First-principles data

sodium lithium copper fluoride Na2LiCuF6 in P2_1/c by r²SCAN → volume 10.7 Å³ per atom
indium(III) bromide in C2/m by vdW-DF-cx → volume 31.4 Å³ per atom; vs experiment: volume = 30.33 Å³/atom (diffraction)
Ti-Zn compound TiZn4 in I4/m, no spin by r²SCAN → volume 14.7 Å³ per atom
SrZrO3 in Pnma by PET-OMat-S (machine-learned potential) → volume 14.2 Å³ per atom; vs experiment: volume = 13.79 Å³/atom (diffraction)
Cs2LiGdCl6 elpasolite by r²SCAN+rVV10 → volume 28.4 Å³ per atom
C13H8AgF3N2O3S2 in P-1 by r²SCAN+rVV10 → volume 11.1 Å³ per atom
manganese tin sulfide Mn2SnS4 in Cmmm by r²SCAN → volume 20.1 Å³ per atom
KCdCO3H in P-6m2 by SevenNet-l3i5+D3(BJ) (machine-learned potential) → volume 13.6 Å³ per atom
Ti-Cu-Ni compound Ti2Cu5Ni5 in Pmma, 2 + 2 superlattice by HSE → volume 11.8 Å³ per atom
magnesium tin zinc oxide Mg2SnZnO4 in Pmm2 by PBEsol+D3 → volume 11.7 Å³ per atom
Li4SnSiS6 in Cm by HSE → volume 20.9 Å³ per atom
cesium bismuth chloride CsBi2Cl8 in Cmmm by r²SCAN+rVV10 → volume 28.4 Å³ per atom
cobalt disilicide in I4/mcm by SevenNet-l3i5 (machine-learned potential) → volume 12.2 Å³ per atom; vs experiment: CoSi2 (Fm-3m): volume = 12.87 Å³/atom (diffraction)
strontium calcium aluminum oxide SrCaAl4O8 in F-43m by r²SCAN → volume 11.2 Å³ per atom
barium nickel germanide BaNi2Ge2 in Pnma by r²SCAN → volume 20.5 Å³ per atom
Ho-Tl compound Ho5Tl3 in P6_3/mcm by r²SCAN → volume 28.4 Å³ per atom